First-principles data

Task: estimate the r2SCAN result for pyrite-type O2Pb.
Answer: DOS at EF with SOC 0.04 per eV per atom

Q: What does r2SCAN+U shifted to the HSE06 gap give for monoclinic CoO8PbSe2 (space group C2/m, no. 12)?
A: The refractive index n at 8° from [010] (λ = 589 nm) is 1.90, the refractive index at 589 nm for light polarized at 8° to a is 1.91 and the refractive index at 589 nm for light polarized nearly perpendicular to the ab plane is 1.96.

Task: estimate the r2SCAN+rVV10 result for trigonal RbIrSe2 (rubidium iridium selenide) (space group P-3m1, no. 164).
Answer: effective mass of electrons 0.39 mₑ

Q: What does r2SCAN+rVV10 give for Hf0.54Si0.24Sr0.11Zr0.11Ox glass (remark: a learned potential made the glass; this method failed its lab check; its conductivities tend to be low)?
A: The 100 K thermal conductivity by the Allen-Feldman (AF) method is 0.357 W/m·K, the 150 K thermal conductivity by the Allen-Feldman (AF) method is 0.479 W/m·K, the 200 K thermal conductivity by the Allen-Feldman (AF) method is 0.569 W/m·K, the 250 K thermal conductivity by the Allen-Feldman (AF) method is 0.634 W/m·K, the 400 K thermal conductivity by the Allen-Feldman (AF) method is 0.743 W/m·K and the 500 K thermal conductivity by the Allen-Feldman (AF) method is 0.778 W/m·K.

Task: estimate the r2SCAN result for RhPd2In3 (space group P4/mmm).
Answer: density of electronic states at εF 0.42 per eV per atom

Q: What does r2SCAN give for monoclinic As2LiNaSi (space group C2/m, no. 12)?
A: The E_hull is 46 meV/atom, the cohesion energy is 3.08 eV atom⁻¹ and the ρ is 3.25 g/cm^3.

Task: estimate the HSE06 result for a H interstitial in 2H-AlCuO2.
Answer: (0/+1) charge transition level above the VBM 0.76 eV, (0/+1) charge transition level below the CBM 2.73 eV, (−1/0) charge transition level above the VBM 2.27 eV and (−1/0) charge transition level below the CBM 1.23 eV

Task: estimate the PET-OMat-S (machine-learned potential) result for rhombohedral Co2Pt5Ru3Si5 (cobalt platinum ruthenium silicide) (space group R3m, no. 160).
Answer: lowest optical-branch frequency at the BZ center (negative for an imaginary mode) 12.17 cm^-1

Task: estimate the r2SCAN result for Sc3Si5 deposited on AlAs(110).
Answer: interface energy E_int 0.261 J/m2

Task: estimate the r2SCAN+U result for triclinic Ho5V2O12 (holmium vanadium oxide) (space group P-1, no. 2).
Answer: mean-field transition temperature TMF without 4f moments 543 K, Weiss constant θ without 4f-electron moments 495 K, magnon bandwidth 1100 meV and maximum magnon velocity v_max 17 km s⁻¹

Q: What does HSE06 give for a (001)-oriented surface of orthorhombic Rb2Se5 (rubidium selenide) (space group P2_12_12_1, no. 19) (outermost layer Rb, subsurface Se, from the bulk band edges)?
A: The surface EA is 2.46 eV.

Task: estimate the r2SCAN+rVV10 result for a (11-20)-oriented surface of rhombohedral ZnSnP2 (zinc tin phosphide) (space group R3m, no. 160).
Answer: surface ionization energy 5.11 eV
In experiments on ZnSnP2 (I-42d), the surface ionisation energy is 5.2 eV.

Q: What does r2SCAN shifted to the HSE06 gap give for tetragonal AgCuAl2S4 (silver copper aluminum sulfide) (space group I-42m, no. 121)?
A: The theoretical optical absorption onset relative to Eg is 0.08 eV, the photon energy at which the direct absorption coefficient reaches 10 μm⁻¹ is 4.28 eV, the coefficient of direct absorption for 589 nm light is 0.00 per μm and the ideal PCE at 0.5 μm absorber thickness (direct transitions only) is 8.5 %.

Q: What does HSE06 + spin-orbit coupling give for p-type carriers in orthorhombic RbCu2VS4 (rubidium copper vanadium sulfide) (space group Ama2, no. 40)?
A: The peak relaxation-time-normalized power factor at 300 K is 18 ×10¹⁰ W/(m K² s), the peak relaxation-time-normalized power factor at 600 K is 36 ×10¹⁰ W/(m K² s) and the peak relaxation-time-normalized power factor at 900 K is 45 ×10¹⁰ W/(m K² s).

Task: estimate the r2SCAN with HSE06 band edges result for Cl on F's site in rutile MgF2 (space group P42/mnm) (in the growth that favours it most).
Answer: E_f(q = +3, EF = E_VBM) -1.51 eV, E_f(q = +2, EF = E_VBM) -1.42 eV, E_f(q = +1, EF = E_VBM) -0.32 eV and E_f(q = 0, EF = E_VBM) 1.31 eV

Q: What does SOGGA give for kesterite Ag2SnTe4Zn (+2.25% biaxial strain in the (001) plane)?
A: The V/N is 31.1 Å³/atom.

Q: What does PBEsol give for Ca3Hg2As3P (space group Cm)?
A: The DOS within ~0.4 eV of EF is 0.134 states/eV per atom and the energy relative to the composition-weighted average of Ca3Hg2As4 and Ca3Hg2P4 in their C2/m forms is 8.299 meV/atom.

Task: estimate the r2SCAN+rVV10 result for hexagonal Th-Fe-Co compound ThFe3Co2 (space group P6/mmm, no. 191).
Answer: total magnetic moment per atom 1.68 μB/atom

Task: estimate the r2SCAN result for orthorhombic Na-Cd-In compound NaCdIn2 (space group Cmcm, no. 63).
Answer: Vzz at the Na nucleus 0.29 ×10²¹ V/m², quadrupole asymmetry parameter for sodium 0.30, abs(CQ) for Na 0.718 MHz, highest pure quadrupole resonance frequency of sodium 0.364 MHz, Vzz at the Cd nucleus 3.47 ×10²¹ V/m² and quadrupole asymmetry parameter for cadmium 0.68

Task: estimate the r2SCAN+rVV10 result for C5H5Cs (space group Pnma).
Answer: electron effective mass for density of states calculations 1.8 mₑ, Nc at 300 K 5.9e+19 cm⁻³, ΔE to next CB 0.02 eV, hole effective mass 6.3 mₑ, valence-band density-of-states effective mass 17 mₑ and effective valence band density of states (300 K) 1.8e+21 cm⁻³

Task: estimate the r2SCAN result for trigonal HfO8P2Sr (space group P-3, no. 147).
Answer: stiffness coefficient c11 77.9 GPa, stiffness coefficient c12 -12.1 GPa, stiffness coefficient c13 41.2 GPa, stiffness coefficient c33 91.7 GPa, stiffness coefficient c44 48.4 GPa and stiffness coefficient c14 15.2 GPa

Q: What does r2SCAN give for orthorhombic Cu3S2TaTe2 (space group Cmm2, no. 35)?
A: The lowest optical-branch frequency at the BZ center (negative for an imaginary mode) is 69.49 cm^-1.

Q: What does r2SCAN+rVV10 give for rhombohedral KDyS2(10-14)/cubic Ge(110)?
A: The ideal work of separation is 0.588 J/m2, the shortest film–substrate distance is 2.45 angstrom and the dipole-induced potential shift at the interface is -1.47 eV.

Q: What does r2SCAN + spin-orbit coupling give for W3Te2Se4 (space group P-6m2) (remark: The undoped crystal's own electrons and holes change the coefficient by 10 μV/K or more up to 10¹⁸ per cm³ at 600 K and up to 10¹⁹ at 900 K, and the second set's often at heavier doping and lower temperature too. Those values, of which some even have their sign reversed, hang on the gap, and on giving electrons and holes the same relaxation time. r2SCAN usually makes a gap too narrow. HSE06 gives these bands a gap of 0.77 eV)?
A: The intrinsic Seebeck coefficient at 300 K is -234 μV/K, the intrinsic Seebeck coefficient at 600 K is -215 μV/K and the intrinsic Seebeck coefficient at 900 K is -217 μV/K.